Ionization energy
- zinc: 906 kJ/mol
- radon: 1037 kJ/mol
- iridium: 865 kJ/mol
- Cf: 606 kJ/mol